Simulation summary

B2 BrCs was studied in PET-OMAD-S (machine-learned potential), where its volume equals 38 A^3/atom. Within r2SCAN, Na3Ta3O6(BO3)2 (P-62m) is found to have a magnetic moment of 0.0 Bohr magnetons per atom. B4Na2O7 (I4_1cd) was studied in r2SCAN, where its ΔE_f equals -2.5 eV/atom. As measured, B4Na2O7 (phase not stated) has a formation enthalpy of -3291.1 kJ/mol (298 K). Within PBEsol, NiPd (R-3m) is found to have a DOS within ~0.2 eV of E_F of 1.533 states/eV per atom, a mean carrier speed at the Fermi energy of 3.035 10⁵ m/s, an electron spin polarization in an energy window around E_F of -75.10 % and a largest local magnetic moment (spin contribution) of 0.826 Bohr magnetons. Within r2SCAN+rVV10, HLiO (P1) is found to have a ΔE_f of -1.6 eV/atom. In experiments on HLiO (tetragonal, P4/nmm), the formation enthalpy is -487.2 kJ/mol (298 K). 2H-S2Sn (at 4.5 GPa) was studied in PBE+D3(BJ), where its lowest zone-center optical phonon frequency (negative if imaginary) equals 215.8 cm⁻¹. Within r2SCAN, Li2O4S (Fddd) is found to have a theoretical band gap of 7.0 eV. Within G0W0 with spin-orbit coupling, Tl2SiSe3 (P-1) is found to have a theoretical band gap of 2.5 eV. Measurements on Tl2SiSe3 (phase not stated) find a band gap of 2.1 eV. AlRu (P-6m2) was studied in PBEsol, where its ΔE_f equals -0.5 eV/atom. As measured, AlRu (Pm-3m) has a formation enthalpy of -124 kJ/mol, or -0.643 eV per atom (by direct synthesis calorimetry). beta-GaSe (P6_3/mmc) was studied in r2SCAN+rVV10, where its volume equals 25 A^3/atom. In the lab, GaSe (P63/mmc) shows a volume of 24.24 Å³/atom (diffraction). O6TeTi2 (P2_1) was studied in r2SCAN+D4, where its ρ_calc equals 4.87 g/cm3 and its formation energy with respect to competing phases equals 67 meV per atom. Within PBE0@PBE, KNa2Sb (Fm-3m) is found to have a theoretical E_g (direct) of 2.025 eV. Measurements on it find a band gap of 1.0 eV (cubic, p-type photocathode). AlBRe2 (P6_3/mmc) was studied in r2SCAN, where its volume equals 13 A^3/atom. Within r2SCAN+rVV10, STa7 (P4/nmm) (no spin) is found to have a ρ_calc of 15.35 g/cm3, an E_coh of 7.95 eV/atom and a total DOS at the Fermi energy of 0.881 per eV per atom. Al2AsP (P-4m2) was studied in PBEsol, where its unit-cell parameter a equals 3.941 angstrom, its unit-cell parameter c equals 5.570 angstrom, its ρ_calc equals 3.069 g/cm3, its nearest-neighbor distance averaged over all atoms equals 2.399 angstrom, its min. As–1NN distance equals 2.441 angstrom and its distance from As to its farthest first-shell neighbor equals 2.441 angstrom. Within r2SCAN, H3MgMn (Pm-3m) is found to have a magnetic moment of 0.0 Bohr magnetons per atom. Within PBE+D3(BJ), a sheet of WMoTe4 (C2/m) (2 layers) is found to have a theoretical band gap of 0.9 eV. Within r2SCAN+rVV10, Bi2O3 (P-3m1) is found to have a bulk modulus B_0 of 132 GPa. In the lab, Bi2O3 (alpha, monoclinic, P21/c) shows a bulk modulus of 85.4 GPa (powder, 300 K, high-pressure synchrotron XRD). B6Hf2Lu (R-3m) was studied in PET-OMAD-S (machine-learned potential), where its S-wave velocity of the polycrystalline material equals 4.305 km/s and its Debye temperature Θ_D from the average sound velocity equals 654.4 K. ClK was studied in HSE06@PBE, where its theoretical band gap equals 6.6 eV. As measured, ClK (Fm-3m) has a band gap of 8.7 eV (rock salt, mostly low-temperature values). UAuAl (Pnma) was studied in r2SCAN, where its ρ_calc equals 12.01 g/cm3, its formation energy with respect to competing phases equals 12 meV per atom, its E_coh equals 4.59 eV/atom and its total DOS at the Fermi energy equals 0.86 per eV per atom. Within r2SCAN+rVV10, Li2NaNbSe4 (I-42m) is found to have a ΔE_f of -1.2 eV/atom. Within HSE03, GeO4Sn (P321) is found to have a theoretical band gap of 3.7 eV. C2VW (P-3m1) was studied in MACE-MPA-0 (machine-learned potential), where its lowest zone-center optical phonon frequency (negative if imaginary) equals 148.3 cm⁻¹. Within r2SCAN with spin-orbit coupling, BiCuHgS3 (Pc) is found to have a CBM Rashba splitting parameter calculated with r²SCAN of 1.28 eV Å, a r2SCAN Rashba coefficient α_R at the valence band maximum of 0.19 eV Å and a valley splitting Δ_v of the valence band edge at the r²SCAN level of 0.000 meV. Ir2ScSi2 (I4/mmm) was studied in r2SCAN, where its volume equals 16 A^3/atom. cristobalite-type BPO4 (I-4) (+2% biaxial strain in the (100) plane) was studied in PBEsol, where its volume equals 11 A^3/atom. In the lab, unstrained BPO4 (I-4) shows a volume of 10.38 Å³/atom (diffraction). Si4BiAs5 (P-3m1) was studied in r2SCAN, where its ρ_calc equals 4.49 g/cm3, its formation energy with respect to competing phases equals 59 meV per atom and its E_coh equals 3.58 eV/atom. B2Fe2Y (Fddd) was studied in PBE, where its ρ_calc equals 6.03 g/cm3, its formation energy with respect to competing phases equals 45 meV per atom, its E_coh equals 5.71 eV/atom and its total DOS at the Fermi energy equals 0.74 per eV per atom. AsISr2 (R-3m) was studied in HSE06, where its ΔE_f equals -1.6 eV/atom. K2TaNbO6 (P4/mmm) (+1.8% shear strain between [001] and [100]) was studied in PBE (remark: doubtful), where its m_h* (harmonic average over directions) equals 1.435 m₀. Within r2SCAN, AlGe2Rh2 (P-3m1) is found to have a ρ_calc of 8.07 g/cm3, a formation energy with respect to competing phases of 137 meV per atom, an E_coh of 4.99 eV/atom and a total DOS at the Fermi energy of 0.20 per eV per atom.